Simulation summary

cubic BAs (space group F-43m) | PBE | average volume per atom: 14.0 Å³ per atom [observed: volume 13.63 Å³/atom (diffraction)]
Ba$_5$Bi$_2$I$_4$O$_6$ (space group C2/m) | r2SCAN+rVV10 | average volume per atom: 32.6 Å³ per atom
Ba$_3$O$_{12}$Os$_2$Zr$_2$ (space group Pn$\bar{3}$m) | HSE06 | average volume per atom: 14.0 Å³ per atom
pyrite-type SnO2 (space group Pa-3) | r2SCAN | average volume per atom: 11.1 Å³ per atom [observed: SnO2 (P42/mnm): volume 11.92 Å³/atom (diffraction)]
Ni2B (space group I4/mcm) | PBE | average volume per atom: 8.9 Å³ per atom [observed: volume 8.82 Å³/atom (diffraction)]
CuIn$_2$Ir (space group P4/mmm) | optB88-vdW | average volume per atom: 17.4 Å³ per atom
NbRuSi (space group F$\bar{4}$3m) | r2SCAN | average volume per atom: 17.0 Å³ per atom
Ca$_2$LiN$_2$Ni (space group Pmmm) | r2SCAN | average volume per atom: 15.1 Å³ per atom
calcium chloride iodide (space group P3m1) | rev-vdW-DF2 | average volume per atom: 33.3 Å³ per atom
copper, (001) in-plane biaxial strain of +2.25% | MEAM (force field) | average volume per atom: 11.9 Å³ per atom [observed: unstrained Cu (Fm-3m): volume 11.50 Å³/atom (diffraction)]
Bi$_2$OS$_2$ (space group P4/nmm) | r2SCAN+D4 | average volume per atom: 21.8 Å³ per atom
NaCl-type strontia, (111) in-plane biaxial strain of +1% | PBEsol+D3(BJ) | average volume per atom: 16.6 Å³ per atom [observed: unstrained SrO (Fm-3m): volume 17.18 Å³/atom (diffraction)]